Crystal  Symmetry  Method  Result  experiment
tetragonal VW2  #139  DFT (r2SCAN)  absorption cross section per particle volume (C_abs/V) for a small sphere immersed in water, 400 to 700 nm 11 μm²/μm³; absorption cross section per particle volume (C_abs/V) for a small sphere immersed in water, 700 to 1350 nm 4.3 μm²/μm³  -
orthorhombic ordered Ta0.5Nb0.5Ni3  #25  DFT (r2SCAN)  Ni–Ni nearest-neighbor distance 2.49 Å; nearest-neighbour bond length d(Nb–Ni) 2.53 Å; nearest-neighbour bond length d(Ta–Ni) 2.53 Å  -
trigonal Tl3LuCd4Zn6Mn2Sc2S18  #164  PBEsol, on the structure from r²SCAN, of the electrons alone, at long wavelengths  refractive index calculated with the PBEsol functional 2.696; PBEsol-calculated refractive-index anisotropy Δn 0.024  -
tetragonal SmTiGe  #129  DFT (r2SCAN)  average volume per atom 22 Å^3/atom  volume = 21.45 Å³/atom (diffraction)